composition	cell volume (measured)
Pr2O3 (cubic C-type (bixbyite), Ia-3, 80 atoms per cell)	1385 Å³, or 17.31 Å³ per atom
RhAs3 (skutterudite, Im-3, 32 atoms per cell)	602.2 Å³, or 18.82 Å³ per atom
CsGdCdTe3 (Cmcm, 24 atoms per cell, 293 K, diffraction)	895 Å³, or 37.29 Å³ per atom
NaOCN (R3m, hexagonal axes, 12 atoms per cell)	167.2 Å³, or 13.94 Å³ per atom